Computed values

1. rhombohedral NaMnCrI6 (R3): r²SCAN largest atomic moment 4.51 μB, magnetisation 0.30 T, lead of parallel spins over the best other order 21 meV per magnetic atom
2. W (Im-3m): GGA-PBE volume 16.1 Å³ per atom [measured: volume 15.85 Å³/atom (diffraction)]
3. cubic CsMn2F6 (Fd-3m): r2SCAN+U density 3.99 g/cm³, states at Fermi level 0.18 per eV per atom
4. rhombohedral Rb2KTlCl4 (R3m): r2SCAN+rVV10 static dielectric constant 11.4
5. orthorhombic Rb2Li3AlO4 (Ibam): the RPA on the volume (on PBEsol's orbitals) volume by the RPA 13.26 Å³ per atom
6. double perovskite Cs2AgAsCl6: r2SCAN+rVV10 formation energy -1.50 eV per atom
7. chalcopyrite AgInTe2: PBE0@PBE calculated band gap 1.52 eV [measured: band gap 0.96 eV]
8. orthorhombic CsCuO2 (Cmcm): HSE calculated least direct gap 3.34 eV, density 4.28 g/cm³, energy above competing phases -34 meV/atom
9. monoclinic Bi2CrS4Cl (C2/m): r2SCAN+rVV10 volume 21.9 Å³ per atom
10. orthorhombic RbKAuAs (Pmmn), species: K: r2SCAN+rVV10 energy to give off solid K 0.78 eV per K atom, mass that the first step gives off as K 4.9 %
11. InSbTe3 (R3m), sheet, 1 layer: PBE+D3(BJ) cleavage energy 0.46 J/m²
12. tetragonal IrAgCu2 (I-4m2): r²SCAN formation energy 0.32 eV per atom
13. monoclinic TlCuO (P21/m): HSE formation energy -0.48 eV per atom
14. hexagonal MgBi2 (P6/mmm): GGA-PBE (remark: doubtful: the cell is unstable against strain in DFT) elastic constant C11 45.93 GPa, elastic constant C12 64.77 GPa, elastic constant C13 15.58 GPa, elastic constant C33 109.0 GPa, elastic constant C44 -0.97 GPa
15. orthorhombic Ti3B2O (Cmmm): GGA-PBE bulk modulus 214 GPa
16. wurtzite ZnO: r²SCAN calculated band gap 1.23 eV [measured: band gap 3.4 eV (wurtzite, 300 K)]
17. tetragonal ThMnCuGe2 (P4/nmm): r²SCAN density 9.00 g/cm³, energy above competing phases 39 meV/atom, cohesive energy 4.68 eV/atom, states at Fermi level 0.32 per eV per atom
18. hcp Cd: GGA-PBEsol mean Fermi velocity 13.49 10⁵ m/s, Drude plasma energy (mean over directions) 7.992 eV, Drude plasma energy (in the basal plane) 7.608 eV, Drude plasma energy (along c) 8.711 eV, resistivity times mean free path, ρλ (mean over directions) 11.96 10⁻¹⁶ Ω m², resistivity times mean free path, ρλ (in the basal plane) 12.80 10⁻¹⁶ Ω m²
19. rhombohedral Y2TiAl3 (R-3m): r2SCAN, from the optical spectrum plasma energy of the free electrons 1.59 eV
20. CrF2 (P21/c): r2SCAN+U+rVV10 largest atomic moment 3.12 μB, magnetisation 1.28 T, lead of parallel spins over the best other order 5 meV per magnetic atom [measured: CrF2 (distorted rutile, P21/c): ordered moment 4 μB (for Cr)]
21. orthorhombic CsAuO2 (Cmcm): HSE formation energy -0.73 eV per atom
22. antifluorite K2Se: CHGNet 0.3.0 (machine-learned potential) volume 38.8 Å³ per atom [measured: volume 37.69 Å³/atom (diffraction)]
23. LaGdI6 (R3): r2SCAN+rVV10 largest atomic moment 7.01 μB, magnetisation 0.23 T, lead of parallel spins over the best other order 0.0 meV per magnetic atom
24. TaMoCO (P3m1), on the lattice of TaMoCN: GGA-PBEsol mean distance to the nearest neighbour 2.161 Å, mean distance from the O site to its 6 nearest neighbours 2.258 Å